Simulation summary

[GGA-PBE] LaPdAuSnGe (#129): atomic volume = 22 Å^3/atom
[r2SCANh] rubidium lutetium oxide (RbLuO2) (#166): atomic volume = 16 Å^3/atom; vs experiment: volume 15.98 Å³/atom (diffraction)